{"compound": "PdSiW", "space_group": "F-43m", "method": "PBEsol", "volume [Å3/atom]": 16.6}
{"compound": "Cs2NiO3", "space_group": "Cmcm", "method": "r2SCAN+U", "volume [Å3/atom]": 20.9}
{"compound": "Tl2(C3H6)(B12H12)", "space_group": "P1", "method": "r2SCAN+rVV10", "volume [Å3/atom]": 9.3}
{"compound": "Tl2PdRuCl6", "space_group": "Fm-3m", "method": "r2SCAN+rVV10", "volume [Å3/atom]": 23.6}
{"compound": "ZnGeN2 (zinc germanium nitride)", "space_group": "R-3m", "method": "PET-MAD-S 1.6+D3(BJ) (machine-learned potential)", "volume [Å3/atom]": 9.4, "experiment": "ZnGeN2 (Pna21): volume = 11.40 Å³/atom (diffraction)"}
{"compound": "C2SiTa", "space_group": "P-4m2", "method": "PBEsol", "volume [Å3/atom]": 12.1}
{"compound": "Lu2IrH2", "space_group": "I4/mmm", "method": "r2SCAN+rVV10", "volume [Å3/atom]": 13.5}
{"compound": "B2 RhAl", "space_group": "Pm-3m", "system": "at 3 GPa", "method": "PBEsol", "volume [Å3/atom]": 12.9}